AgP2 (P21/c): calculated and measured properties

Lattice thermal conductivity at 300 K. Experiment gives 1.2 W/(m K) (thermal conductivity, polycrystal, 295 K, less the electrons' part, lattice part of the measured thermal conductivity). Calculations give 0.897 W/(m K) with PET-OMat-S (machine-learned potential), 1.405 W/(m K) with PBEsol, 1.259 W/(m K) with r²SCAN, 1.35 W/(m K) with Boltzmann equation in r2SCAN+rVV10 and 1.21 W/(m K) with Boltzmann equation in r2SCAN.

Density. Measurements give 5.01 g/cm³. Calculations give 5.04 g/cm³ with r2SCAN+rVV10, 4.873 g/cm³ with PBE, 5.12 g/cm³ with HSEsol, 4.94 g/cm³ with HSE06, 4.96 g/cm³ with r²SCAN, 5.146 g/cm³ with PBEsol and 4.97 g/cm³ with r2SCANh.

Volume. In the lab it is 18.76 Å³/atom (diffraction). Calculations give 18.36 Å³/atom with HSEsol, 18.98 Å³/atom with PET-MAD-S 1.6 (machine-learned potential), 19.29 Å³/atom with SevenNet-l3i5 (machine-learned potential), 19.39 Å³/atom with PW91, 18.31 Å³/atom with PET-OMAD-S (machine-learned potential), 18.26 Å³/atom with PBEsol, 18.85 Å³/atom with SevenNet-0 (machine-learned potential), 19.03 Å³/atom with HSE06, 19.29 Å³/atom with PBE, 18.38 Å³/atom with PBE+D4, 17.91 Å³/atom with MACE-MPA-0+D3(BJ) (machine-learned potential), 18.95 Å³/atom with r²SCAN, 18.22 Å³/atom with PBE+D3(BJ) and 18.65 Å³/atom with r2SCAN+rVV10.

Formation energy. In the lab it is -44.3 kJ/mol, or -0.153 eV/atom (formation enthalpy). Calculations give -0.05 eV/atom with r²SCAN, -0.023 eV/atom with MACE-MPA-0+D3(BJ) (machine-learned potential), -0.038 eV/atom with PBE, -0.028 eV/atom with PET-OMAD-S (machine-learned potential), -0.044 eV/atom with PBEsol, -0.024 eV/atom with PBE+D3(BJ), -0.03 eV/atom with PBE+D3, -0.062 eV/atom with r2SCANh, -0.042 eV/atom with PBE+D4, -0.039 eV/atom with PET-MAD-S 1.6 (machine-learned potential), -0.07 eV/atom with HSEsol, -0.065 eV/atom with HSE06, -0.041 eV/atom with r2SCAN+rVV10 and -0.036 eV/atom with SevenNet-l3i5 (machine-learned potential).

Heat capacity at 300 K. Measurements give 72.6 J/(mol K) (heat capacity, 298.15 K). Calculations give 66 J/(K mol AgP2) with a learned potential, quasi-harmonic to first order, at constant pressure, on a structure that the potential relaxed and DFT didn't.